At the r2SCAN level, Ir2Sr13 (P-1, No. 2) (remark: metallic, and in good metals electrons carry most of the heat) shows a bulk over shear modulus of 1.52, a longitudinal sound speed of 2.68 km/s, a transverse sound speed of 1.59 km/s, a mean sound speed of 1.76 km/s, a Debye temperature of 143 K and a minimum lattice thermal conductivity of 0.24 W/(m K). At the r2SCAN level, Zn4La3Ca (P4/mmm, No. 123) (remark: metallic, and in good metals electrons carry most of the heat) shows a bulk over shear modulus of 1.70, a longitudinal sound speed of 3.79 km/s, a transverse sound speed of 2.18 km/s, a mean sound speed of 2.42 km/s, a Debye temperature of 243 K and a minimum lattice thermal conductivity of 0.52 W/(m K). At the r2SCAN level, RhRbSe2 (R-3m, No. 166) shows a bulk over shear modulus of 1.84, a longitudinal sound speed of 4.11 km/s, a transverse sound speed of 2.30 km/s, a mean sound speed of 2.56 km/s, a Debye temperature of 264 K and a minimum lattice thermal conductivity of 0.58 W/(m K). At the r2SCAN level, PdY2SrO6 (P2_1/c, No. 14) shows a bulk over shear modulus of 2.01, a longitudinal sound speed of 5.85 km/s, a transverse sound speed of 3.20 km/s, a mean sound speed of 3.57 km/s, a Debye temperature of 445 K and a minimum lattice thermal conductivity of 1.2 W/(m K). At the r2SCAN level, Cu2PtLa8 (C2/m, No. 12) (remark: metallic, and in good metals electrons carry most of the heat) shows a bulk over shear modulus of 3.66, a longitudinal sound speed of 2.81 km/s, a transverse sound speed of 1.26 km/s, a mean sound speed of 1.42 km/s, a Debye temperature of 136 K and a minimum lattice thermal conductivity of 0.31 W/(m K). At the r2SCAN level, W2GaLiO8 (P2/c, No. 13) shows a bulk over shear modulus of 1.91, a longitudinal sound speed of 5.05 km/s, a transverse sound speed of 2.80 km/s, a mean sound speed of 3.12 km/s, a Debye temperature of 421 K and a minimum lattice thermal conductivity of 1.2 W/(m K). At the r2SCAN level, SrCa2B18 (P4/mmm) (remark: metallic, and in good metals electrons carry most of the heat) shows a bulk over shear modulus of 1.54, a longitudinal sound speed of 10.2 km/s, a transverse sound speed of 5.99 km/s, a mean sound speed of 6.64 km/s, a Debye temperature of 910 K and a minimum lattice thermal conductivity of 2.6 W/(m K). According to r2SCAN, Tm2O2S (P-3m1, No. 164) has a bulk over shear modulus of 1.78, a longitudinal sound speed of 5.31 km/s, a transverse sound speed of 3.01 km/s, a mean sound speed of 3.35 km/s, a Debye temperature of 400 K and a minimum lattice thermal conductivity of 1.0 W/(m K). At the r²SCAN+U level, V2O3 (P-1, No. 2) shows a bulk over shear modulus of 2.56, a longitudinal sound speed of 7.80 km/s, a transverse sound speed of 3.95 km/s, a mean sound speed of 4.43 km/s, a Debye temperature of 605 K and a minimum lattice thermal conductivity of 1.8 W/(m K). Measurements on V2O3 (phase not stated) find a Debye temperature of 643 K (150 to 273 K, from elastic constants). Measurements on V2O3 (α-Al2O3 type (trigonal), R-3c) find a longitudinal speed of sound of 7.517 km/s (single crystal, 273 K, Hill average, ultrasonic pulse) and a transverse speed of sound of 4.058 km/s (single crystal, 273 K, Hill average, ultrasonic pulse). According to r2SCAN, Ag6TaF12 (R-3) (remark: metallic, and in good metals electrons carry most of the heat) has a bulk over shear modulus of 9.73, a longitudinal sound speed of 2.94 km/s, a transverse sound speed of 0.88 km/s, a mean sound speed of 1.01 km/s, a Debye temperature of 119 K and a minimum lattice thermal conductivity of 0.41 W/(m K). According to r²SCAN+U, ZnMn3(P2O7)2 (P21/c) has a bulk over shear modulus of 2.21, a longitudinal sound speed of 6.16 km/s, a transverse sound speed of 3.27 km/s, a mean sound speed of 3.65 km/s, a Debye temperature of 485 K and a minimum lattice thermal conductivity of 1.4 W/(m K). At the r²SCAN+rVV10 level, ScLa3Se4 (Cmmm, No. 65) (remark: metallic, and in good metals electrons carry most of the heat) shows a bulk over shear modulus of 2.34, a longitudinal sound speed of 4.45 km/s, a transverse sound speed of 2.32 km/s, a mean sound speed of 2.60 km/s, a Debye temperature of 260 K and a minimum lattice thermal conductivity of 0.57 W/(m K). At the r2SCAN level, In4Zr3Sc (P4/mmm, No. 123) (remark: metallic, and in good metals electrons carry most of the heat) shows a bulk over shear modulus of 1.76, a longitudinal sound speed of 4.71 km/s, a transverse sound speed of 2.68 km/s, a mean sound speed of 2.98 km/s, a Debye temperature of 316 K and a minimum lattice thermal conductivity of 0.71 W/(m K). According to r2SCAN, La2OSeF2 (P6_3/m, No. 176) has a bulk over shear modulus of 1.98, a longitudinal sound speed of 4.77 km/s, a transverse sound speed of 2.62 km/s, a mean sound speed of 2.92 km/s, a Debye temperature of 326 K and a minimum lattice thermal conductivity of 0.78 W/(m K). According to r2SCAN, AlAuV2 (I4/mmm, No. 139) (remark: metallic, and in good metals electrons carry most of the heat) has a bulk over shear modulus of 2.58, a longitudinal sound speed of 4.87 km/s, a transverse sound speed of 2.46 km/s, a mean sound speed of 2.76 km/s, a Debye temperature of 334 K and a minimum lattice thermal conductivity of 0.90 W/(m K). At the r2SCAN level, Cr6W5Ti (Immm, No. 71) (remark: metallic, and in good metals electrons carry most of the heat) shows a bulk over shear modulus of 2.21, a longitudinal sound speed of 5.71 km/s, a transverse sound speed of 3.03 km/s, a mean sound speed of 3.39 km/s, a Debye temperature of 422 K and a minimum lattice thermal conductivity of 1.1 W/(m K). According to r²SCAN+rVV10, BaPd2SnBi (P21/m) (remark: metallic, and in good metals electrons carry most of the heat) has a bulk over shear modulus of 4.54, a longitudinal sound speed of 3.31 km/s, a transverse sound speed of 1.37 km/s, a mean sound speed of 1.54 km/s, a Debye temperature of 157 K and a minimum lattice thermal conductivity of 0.39 W/(m K). According to r2SCAN, Sr2CuAs2O8 (C2/m, No. 12) has a bulk over shear modulus of 3.12, a longitudinal sound speed of 4.59 km/s, a transverse sound speed of 2.18 km/s, a mean sound speed of 2.45 km/s, a Debye temperature of 293 K and a minimum lattice thermal conductivity of 0.80 W/(m K). At the r²SCAN+rVV10 level, C18H32Cl2N12O4Zn (P-1, No. 2) shows a bulk over shear modulus of 3.30, a longitudinal sound speed of 3.41 km/s, a transverse sound speed of 1.58 km/s, a mean sound speed of 1.78 km/s, a Debye temperature of 250 K and a minimum lattice thermal conductivity of 0.81 W/(m K). According to r2SCAN, Ag2RhY (I4/mmm, No. 139) (remark: metallic, and in good metals electrons carry most of the heat) has a bulk over shear modulus of 2.70, a longitudinal sound speed of 4.26 km/s, a transverse sound speed of 2.12 km/s, a mean sound speed of 2.38 km/s, a Debye temperature of 269 K and a minimum lattice thermal conductivity of 0.68 W/(m K). At the r2SCAN level, Ca6Pt2In (Immm) (remark: metallic, and in good metals electrons carry most of the heat) shows a bulk over shear modulus of 1.99, a longitudinal sound speed of 3.65 km/s, a transverse sound speed of 2.00 km/s, a mean sound speed of 2.23 km/s, a Debye temperature of 217 K and a minimum lattice thermal conductivity of 0.45 W/(m K). At the r2SCAN level, ZnSiF6 (R-3, No. 148) shows a bulk over shear modulus of 1.00, a longitudinal sound speed of 4.84 km/s, a transverse sound speed of 3.17 km/s, a mean sound speed of 3.47 km/s, a Debye temperature of 464 K and a minimum lattice thermal conductivity of 1.3 W/(m K). At the r2SCAN level, Al2Y4La (R-3m, No. 166) (remark: metallic, and in good metals electrons carry most of the heat) shows a bulk over shear modulus of 1.76, a longitudinal sound speed of 4.33 km/s, a transverse sound speed of 2.46 km/s, a mean sound speed of 2.74 km/s, a Debye temperature of 267 K and a minimum lattice thermal conductivity of 0.55 W/(m K). According to r²SCAN+rVV10, orthorhombic TlI has a bulk over shear modulus of 2.23, a longitudinal sound speed of 2.05 km/s, a transverse sound speed of 1.08 km/s, a mean sound speed of 1.21 km/s, a Debye temperature of 107 K and a minimum lattice thermal conductivity of 0.21 W/(m K). In the lab, TlI (Cmcm) shows a Debye temperature of 103 K (polycrystal, calorimetric, specific heat at 1.7-20 K). At the r2SCAN level, Zn2La (P6/mmm, No. 191) (remark: metallic, and in good metals electrons carry most of the heat) shows a bulk over shear modulus of 2.96, a longitudinal sound speed of 3.41 km/s, a transverse sound speed of 1.64 km/s, a mean sound speed of 1.85 km/s, a Debye temperature of 194 K and a minimum lattice thermal conductivity of 0.46 W/(m K). According to r2SCAN, 4H-ZnSe (P6_3mc, No. 186) has a bulk over shear modulus of 2.18, a longitudinal sound speed of 4.46 km/s, a transverse sound speed of 2.38 km/s, a mean sound speed of 2.66 km/s, a Debye temperature of 279 K and a minimum lattice thermal conductivity of 0.64 W/(m K). Experimentally, ZnSe (F-43m) has a longitudinal speed of sound of 4.27 km/s (298 K), a transverse speed of sound of 2.46 km/s and a Debye temperature of 271 K. According to r2SCAN, Zn3Nb3N (Fd-3m, No. 227) (remark: metallic, and in good metals electrons carry most of the heat) has a bulk over shear modulus of 1.69, a longitudinal sound speed of 6.33 km/s, a transverse sound speed of 3.64 km/s, a mean sound speed of 4.04 km/s, a Debye temperature of 499 K and a minimum lattice thermal conductivity of 1.3 W/(m K). At the r²SCAN+U level, SnTiMnO6 (P4_2nm, No. 102) shows a bulk over shear modulus of 2.00, a longitudinal sound speed of 8.26 km/s, a transverse sound speed of 4.52 km/s, a mean sound speed of 5.04 km/s, a Debye temperature of 683 K and a minimum lattice thermal conductivity of 2.0 W/(m K). According to r2SCAN, Rh8La3Ca (R3m, No. 160) (remark: metallic, and in good metals electrons carry most of the heat) has a bulk over shear modulus of 3.08, a longitudinal sound speed of 4.61 km/s, a transverse sound speed of 2.19 km/s, a mean sound speed of 2.47 km/s, a Debye temperature of 278 K and a minimum lattice thermal conductivity of 0.72 W/(m K). At the r2SCAN level, Pd3La2Sb (P6_3/mmc, No. 194) (remark: metallic, and in good metals electrons carry most of the heat) shows a bulk over shear modulus of 4.24, a longitudinal sound speed of 3.73 km/s, a transverse sound speed of 1.58 km/s, a mean sound speed of 1.79 km/s, a Debye temperature of 184 K and a minimum lattice thermal conductivity of 0.46 W/(m K). At the r2SCAN level, C15 Ir2Sc (Fd-3m, No. 227) (remark: metallic, and in good metals electrons carry most of the heat) shows a bulk over shear modulus of 2.21, a longitudinal sound speed of 5.15 km/s, a transverse sound speed of 2.74 km/s, a mean sound speed of 3.06 km/s, a Debye temperature of 357 K and a minimum lattice thermal conductivity of 0.91 W/(m K). At the r2SCAN level, Ni2La2Ge (Immm, No. 71) (remark: metallic, and in good metals electrons carry most of the heat) shows a bulk over shear modulus of 3.51, a longitudinal sound speed of 3.94 km/s, a transverse sound speed of 1.79 km/s, a mean sound speed of 2.02 km/s, a Debye temperature of 221 K and a minimum lattice thermal conductivity of 0.56 W/(m K).